Computed values

crystal; space group; system; method; remark; calculated band gap [eV]; observed
monoclinic LiTcBr6; No. 12; -; HSE06; -; 0.00; -
orthorhombic InGa4PAs4; No. 44; -; HSE06; -; 1.29; -
orthorhombic Ba5Nb2O9(O2); No. 63; -; HSE06; -; 4.11; -
rhombohedral Ba3Mn2O8 (barium manganate(V)); No. 166; -; HSE06; -; 3.38; -
PbSi5; Imm2; -; LDA; -; 0.00; -
K3Ag3SbAs; R3m; at 4.5 GPa; HISS; -; 1.64; -
trigonal Mn2SnCl6; No. 162; -; HSE06; -; 4.07; -
RbSb; P212121; on the r2SCAN+rVV10 structure; evGW0; -; 1.56; band gap = 0.88 eV
tetragonal ordered Ga0.4Al0.6P; No. 119; at 3 GPa; HISS; -; 2.47; -
V5RuGa2; P-4m2; -; BEEF-vdW; -; 0.00; -
orthorhombic BaZn2As2; -; -; HSE06; -; 0.78; BaZn2As2 (tetragonal ThCr2Si2-type (beta), I4/mmm): band gap = 0.23 eV (ceramic, four-probe dc conductivity)
rhombohedral CrVF6; No. 148; -; PBEsol+DMFT; -; 2.26; -
tetragonal RbMnSe2; No. 119; -; HSE06; -; 0.00; -
orthorhombic MoGe2 (molybdenum digermanide); No. 62; -; HSE12; -; 0.00; MoGe2 (phase not stated): band gap = 0 eV (metallic, no gap)
orthorhombic PBr7 (phosphorus heptabromide); No. 62; -; HSE06; -; 2.41; -
hexagonal AgInS2 (AIS); No. 186; -; r2SCAN; -; 1.20; AgInS2 (chalcopyrite, I-42d): band gap = 1.9 eV (298 K, low-temperature form)
GeS0.896Se0.104; Pnma; random alloy; HSE06; -; 1.65; -
monoclinic Pr2(HPO3)3·H2O; No. 14; -; HSE06; 4f levels left out; 7.43; -
monoclinic Ag2PbPdCl8; No. 10; -; HSE06; -; 0.38; -
hexagonal NbMo3Se8; No. 187; -; GFN1-xTB (tight binding); doubtful: it relaxed to a cell whose proportions differ from the given one's by over 8%; 0.00; -
triclinic C9H13NO5; No. 2; -; HSE06; -; 4.40; -
Mg3ZnSe4; Amm2; -; r2SCAN; -; 2.72; -
tetragonal YMg30CoO32; No. 123; -; r2SCAN+U; -; 1.96; -
Pt2Mo-type VNi2; Immm; +3.6% biaxial strain in the (001) plane, other dimensions held; r2SCAN; -; 0.00; -